We ran r2SCAN with HSE06 band edges on VSn₂ in contact with AlAs(110) (remark: this method failed its lab check) and found that its n-type Schottky barrier height is 1.08 eV and its p-type Schottky barrier height is 0.92 eV. When the neutral point defect V_O (4-fold site) in BiFeO₄ [Cmmm, no. 65] (24-site supercell) is calculated with PBEsol, the N(E) within ~0.4 eV of E_F is 0.434 states/eV per atom, the spin polarisation near the Fermi level is -50.20 % and the largest single-site spin moment (m_max) is 2.581 μB. When the (100) surface of GdNiO3 [Pnma] (ending in 2 O over Gd) is calculated with r2SCAN, the mean in-plane tensile surface stress is 1.3 N/m. When LaFeGe2 [P-1] is calculated with r2SCAN, the formation energy from the elements is -0.55 eV atom⁻¹. We ran LAK on a (10-10)-oriented Mg₃N₂ surface [P6₃/mmc, no. 194] (film 12.0 angstroms in thickness) and found that its surface IP is 3.51 eV. We ran r2SCAN on Pd₃Ru₃V₂ [Pmmm, no. 47] and found that its average net Bader charge per V atom is 1.23 e, its average net Bader charge per Ru atom is -0.31 e and its average net Bader charge per Pd atom is -0.51 e. When GaNbZr [P4/nmm, no. 129] is calculated with OFR2, the N(E) within ~0.2 eV of E_F is 0.854 states/eV per atom. We ran r2SCAN on NbZrHf₂O [P4/mmm, no. 123] and found that its CIELAB lightness is 81, its CIELAB red-green coordinate a* is 0.00, its color parameter b* is 6 and its C* is 6. When AcReH9 [P63/mmc] is calculated with r2SCAN, the mass per unit volume is 7.02 g/cm³. When Al₇Au₂Mg₃ [R-3m, no. 166] is calculated with r2SCAN, the C11 is 104 GPa, the C12 is 66.1 GPa, the C13 is 53.1 GPa, the C33 is 181 GPa, the C44 is 30.8 GPa and the C14 is -1.3 GPa. We ran MVS on Sn₄Au₂Pd [R-3m, no. 166] (+1% [0001] uniaxial strain) and found that its theoretical band gap is 0.00 eV. We ran r2SCAN with spin–orbit coupling on CH₈N₁₀ [P-1, no. 2] and found that its spin splitting ΔE_VB is 0.00 meV, its valence-band spin-splitting constant is 0.00 eV Å, its energy separation of the spin-split conduction bands is 0.00 meV and its k-linear conduction-band spin-splitting coefficient is 0.00 eV Å. We ran r2SCAN on VSbO4 [P21/c] (at 300 K) and found that its frequency ω at which the normalized cumulative κ_L reaches 50% is 98 1/cm and its frequency ω at which the normalized cumulative κ_L reaches 90% is 233 1/cm. When CuPdTe₂Se₂ [P2, no. 3] (2/2 superlattice) is calculated with PBEsol, the bulk modulus B_0 is 71 GPa. We ran rVV10 on W₃VS₇Te [P3m1, no. 156] and found that its N(E) within ~0.4 eV of E_F is 0.168 states/eV per atom, its spin polarisation near the Fermi level is -34.20 %, its VRH shear modulus G is 34.47 GPa, its isotropic Young's modulus in the Voigt–Reuss–Hill (VRH) scheme is 85.76 GPa, its C11 is 199.6 GPa and its C12 is 47.44 GPa. When IrPd₂Te₂ [Ibam, no. 72] is calculated with r2SCAN, the electronic density of states at the Fermi level N(E_F) is 0.29 per eV per atom. We ran revTPSS on Cu3Au-type Pt₃Mg and found that its cell volume per atom is 14.9 Å3/atom. Experiment gives Pt3Mg (P4/mmm) a volume of 14.00 Å³/atom (diffraction). When MgNiIrAl [F-43m] is calculated with r2SCAN, the average net Bader charge per Mg atom is 1.61 e, the average net Bader charge per Ni atom is -0.73 e, the average net Bader charge per Ir atom is -2.86 e and the average net Bader charge per Al atom is 1.98 e. We ran r2SCAN+rVV10 shifted to the HSE06 gap on C₁₀H₁₈Al₂N₂O₁₂ [C2, no. 5] and found that its static refractive index n(0) is 1.60, its high-frequency dielectric constant ε_∞ is 2.56, its optical constant n at 589 nm is 1.61, its Δn (long-wavelength limit) is 0.029, its optical birefringence at 589 nm is 0.029 and its Abbe number is 69. When ZnTlF₃ [Pm-3m, no. 221] is calculated with r2SCAN, the orientationally averaged effective hole mass (harmonic average) is 1.715 m_0. When the point defect Si_Al in ordered AlSb₀.₂₅As₀.₇₅ [P-43m, no. 215] is calculated with r2SCAN+rVV10 with HSE06 band edges, the (0/+) level relative to the valence band maximum is 1.33 eV and the (0/+) level's depth below the conduction band minimum is 0.03 eV. We ran r2SCAN on C on O's site next to S on O's site in alpha-quartz SiO2 [P3221] and found that its (0/+) level relative to the valence band maximum is 2.81 eV. We ran r2SCAN+rVV10 on BiRhBa₃ [Pm-3m, no. 221] and found that its occupation n_5p per Ba atom is 5.9, its occupied Ba 5p band center relative to the Fermi level is -14.01 eV, its occupation n_4d per Rh atom is 9.1, its occupied Rh 4d band center relative to the Fermi level is -2.35 eV, its occupation n_6s per Bi atom is 1.9 and its occupied Bi 6s band center relative to the Fermi level is -9.95 eV. We ran r2SCAN on Ag₄Mg₆Y [P-6m2, no. 187] and found that its rigidity modulus is 17.7 GPa, its E is 48.2 GPa, its transverse contraction ratio is 0.36, its mass per unit volume is 4.82 g/cm³, its bulk modulus is 59.0 GPa and its elastic anisotropy index Aᵁ is 1.1. We ran r2SCAN with HSE06 band edges on the point defect Cl_O in CoBO₃ [R-3c, no. 167] and found that its unpaired electron number in the q = +1 state is 0.00 and its unpaired electron number in the q = 0 state is 1. When ordered Ba₀.₅Sr₀.₅CuO₂ [Amm2, no. 38] (600 K) is calculated with r2SCAN, the median group velocity of heat-carrying phonons along the direction of lowest thermal conductivity is 1.6 km/s and the median phonon scattering time for heat-carrying modes in the direction of poorest heat conduction is 2.9 ps. When the neutral point defect V_Ag in BeAg₂SiTe₄ [I-4, no. 82] is calculated with r2SCAN, the net magnetic moment of the vacancy supercell relative to the pristine supercell is 0.00 μB. When RhRbAs [P4/nmm, no. 129] is calculated with r2SCAN+rVV10, the Fermi-level DOS projected onto Rh 4d orbitals (per eV per Rh atom) is 0.49, the Fermi-level DOS projected onto As 4s orbitals (per eV per As atom) is 0.030 and the Fermi-level DOS projected onto As 4p orbitals (per eV per As atom) is 0.45. When CaSr₂BN₃ [P4/mmm, no. 123] is calculated with rSCAN, the formation energy from the elements is -1.13 eV atom⁻¹. We ran DD-r2SCANH on ordered Mg₀.₅Hg₀.₅Se₀.₅Te₀.₅ [R3m, no. 160] and found that its theoretical smallest direct gap is 1.282 eV. When vacancy-ordered double perovskite PdCs₂I₆ is calculated with HSE06 with spin–orbit coupling, the n_i(600 K) is 2.1e+18 per cm³ and the n_i(900 K) is 1.6e+19 per cm³. When GaNi₈Hf₃ [R3m, no. 160] is calculated with r2SCAN, the bulk resistivity times mean free path along the axis where the product is largest is 18.7 ×10⁻¹⁶ Ω m² and the transport spin polarization is 4 %.